DFT results

We ran PBEsol+DMFT on MgNiN (magnesium nickel nitride) [P4/mmm] and found that its largest lasting moment of a d shell in the paramagnet is 0.234 μB, its largest instantaneous moment of a d shell is 1.038 μB and its mass enhancement of the quasiparticles is 1.672. We ran r²SCAN + spin-orbit coupling on conduction electrons in Zn$_{3}$BeS$_{4}$ (zinc beryllium sulfide) [I$\bar{4}$2m] and found that its highest power factor over relaxation time (300 K) is 6.6 ×10¹⁰ W/(m K² s), its highest power factor over relaxation time (600 K) is 24 ×10¹⁰ W/(m K² s) and its highest power factor over relaxation time (900 K) is 48 ×10¹⁰ W/(m K² s). We ran r²SCAN with HSE06 band edges on the Si (111)/Ta$_{2}$Si interface, with interfacial N (remark: this method failed its lab check) and found that its electron barrier is 0.48 eV and its hole barrier is 0.64 eV. When MnTiV$_{2}$O$_{6}$ (manganese titanium vanadium oxide) [P1] is calculated with r²SCAN+U shifted to the HSE06 gap, the calculated onset above band gap is 0.07 eV, the onset of direct absorption at 10 per μm is 2.56 eV, the direct absorption at 589 nm is 0.00 per μm and the efficiency of an ideal solar cell 0.5 μm thick by direct absorption is 14.9 %. When Zr2Sn [P63/mmc] is calculated with PBEsol, the formation energy is -0.56 eV/atom. When LuCo3B2 [P6/mmm] is calculated with HSE06+D3, the spin moment of Co is 1.24 μB. When TlCuPSe3 [P21/c] is calculated with r2SCAN, the hole mass (at 12° from c) is 2.1 m_e, the hole mass (along b) is 2.5 m_e and the hole mass (at 12° from the normal to the bc plane) is 3.2 m_e. We ran r²SCAN+U on purple bronze TlMo$_{6}$O$_{17}$ and found that its states at the Fermi level is 0.039 per eV per atom. When the Sr-Mg-In compound SrMgIn$_{4}$ [Immm] is calculated with r2SCAN, the plasma frequency is 4.70 eV, the rms Fermi velocity is 8.02 ×10⁵ m/s, the resistivity times mean free path is 18.8 ×10⁻¹⁶ Ω m², the lowest plasma frequency is 4.05 eV, the highest plasma frequency is 5.06 eV and the resistivity times mean free path along best axis is 16.5 ×10⁻¹⁶ Ω m². When Sc3InS6 [C2/c] (temperature: 600, bands: hse06, carriers: holes, doping: 19) is calculated with r²SCAN's bands fitted to HSE06's (with spin-orbit coupling), the band gap of the bands used, in HSE06 with spin-orbit coupling is 2.19 eV. When zinc telluride is calculated with r²SCAN+rVV10, the mean electron effective mass is 0.12 m_e. Experimentally, it has an electron mass of 0.13 m_e. We ran PBEsol on the Sc-Ti-Zr-Cu compound ScTiZr$_{6}$Cu$_{4}$ [I4mm] (+1.2% biaxial strain in the (001) plane) and found that its density of states within about 0.4 eV of the Fermi level is 0.758 states/eV per atom, its energy relative to the unstrained cell is 2.111 meV/atom and its mean in-plane stress, positive in tension is 1.563 GPa. We ran r²SCAN+U on W$_{4}$O$_{5}$(PO$_{4}$)$_{4}$ [P1] and found that its formation energy is -2.26 eV/atom. We ran r²SCAN shifted to the HSE06 gap on Cu$_{2}$CdO$_{4}$ (copper cadmium oxide) [I4$_{1}$/a] and found that its calculated onset above band gap is 0.32 eV, its onset of direct absorption at 10 per μm is 2.59 eV, its direct absorption at 589 nm is 1.9 per μm and its efficiency of an ideal solar cell 0.5 μm thick by direct absorption is 20.1 %. We ran r²SCAN+rVV10 on Tl$_{2}$PaNp$_{2}$Se$_{6}$ (thallium protactinium neptunium selenide) [C2/m] and found that its formation energy is -1.42 eV/atom. We ran r²SCAN with HSE06 band edges on interstitial H in SrZnO2 [Pnma] (in the growth that favours it most) and found that its formation energy with Fermi level at valence band top (charge +1) is -1.40 eV and its formation energy with Fermi level at valence band top (charge -1) is 5.28 eV. We ran r2SCAN on La$_{2}$Ni$_{2}$AsP [P$\bar{6}$m2] and found that its resistivity times mean free path along worst axis is 58.0 ×10⁻¹⁶ Ω m². When La$_{8}$RuAg$_{2}$N (lanthanum ruthenium silver nitride) [P$\bar{1}$] is calculated with r2SCAN, the mean Bader basin volume (La) is 30.5 Å³, the mean Bader basin volume (Ru) is 35.2 Å³, the mean Bader basin volume (Ag) is 33.0 Å³ and the mean Bader basin volume (N) is 15.2 Å³. When neutral La on the Ir site (La$_{\mathrm{Ir}}$) (site 1 of 3) in La-Ir-Cu compound La$_{4}$Ir$_{3}$Cu [Pmm2] (32-atom cell) is calculated with PBEsol, the density of states within about 0.4 eV of the Fermi level is 0.687 states/eV per atom. When GaPaS$_{4}$ (gallium protactinium sulfide) [I4$_{1}$/amd] is calculated with r2SCAN, the distance to the next valence band is 0.10 eV. When NiBSe$_{3}$ [C2/m] is calculated with r²SCAN+rVV10 shifted to the HSE06 gap, the refractive index at long wavelengths is 4.34, the electronic permittivity is 18.9, the refractive index at 589 nm is 3.91, the birefringence at long wavelengths is 0.883, the birefringence at 589 nm is 0.500 and the onset of direct absorption at 1 per μm is 0.99 eV. When Ti$_{3}$PtN (titanium platinum nitride) [Imma] is calculated with r2SCAN, the mean Bader basin volume (Ti) is 9.6 Å³, the mean Bader basin volume (Pt) is 28.3 Å³ and the mean Bader basin volume (N) is 11.1 Å³. We ran r2SCAN on the Mössbauer signal from 99Ru nuclei in W-Ru compound WRu$_{3}$ [Imm2] and found that its mean isomer shift against Ru metal is 0.02 mm/s. When Yb on CdS(000-1) is calculated with r²SCAN with HSE06 band edges (remark: this method failed a lab check: a barrier's change between two contacts on one III–V crystal; this method failed a lab check: a barrier's change between two nitrides or other such compounds on Si or Ge), the electron barrier is 0.13 eV and the hole barrier is 2.04 eV.